{"formula": "Na2RuO3 (C2/c, Z = 8, diffraction)", "source": "experimental", "cell volume [Å³]": 542.3}
{"formula": "La3In (Pm-3m, 4 atoms per cell, diffraction)", "source": "experimental", "cell volume [Å³]": 131.5}
{"formula": "Cs2PaF7 (C2/c, 40 atoms per cell, 100 K, diffraction)", "source": "experimental", "cell volume [Å³]": 722.9}
{"formula": "Cd2GeO4 (Pnma, 28 atoms per cell, diffraction)", "source": "experimental", "cell volume [Å³]": 379.2}
{"formula": "FeCr2O4 (Fd-3m, Z = 8, powder XRD)", "source": "experimental", "cell volume [Å³]": 591.1}
{"formula": "LuMn6Ge6 (P6/mmm, Z = 1, diffraction)", "source": "experimental", "cell volume [Å³]": 190}
{"formula": "K4Ti2PO4F9 (P21/c, 80 atoms per cell, 298 K, diffraction)", "source": "experimental", "cell volume [Å³]": 1248}
{"formula": "V3H6C5NO7 (P21, 44 atoms per cell, 296 K, diffraction)", "source": "experimental", "cell volume [Å³]": 507.5}
{"formula": "Co3O4 (Fd-3m, Z = 8, powder XRD)", "source": "experimental", "cell volume [Å³]": 525.6}
{"formula": "CeCd3P3 (hexagonal ScAl3C3-type, P63/mmc, 14 atoms per cell, powder X-ray diffraction)", "source": "experimental", "cell volume [Å³]": 333.6}
{"formula": "NbN (ε, hexagonal, P63/mmc, Z = 4)", "source": "experimental", "cell volume [Å³]": 85.41}
{"formula": "Sb2Rh (P21/c, Z = 4, diffraction)", "source": "experimental", "cell volume [Å³]": 258.9}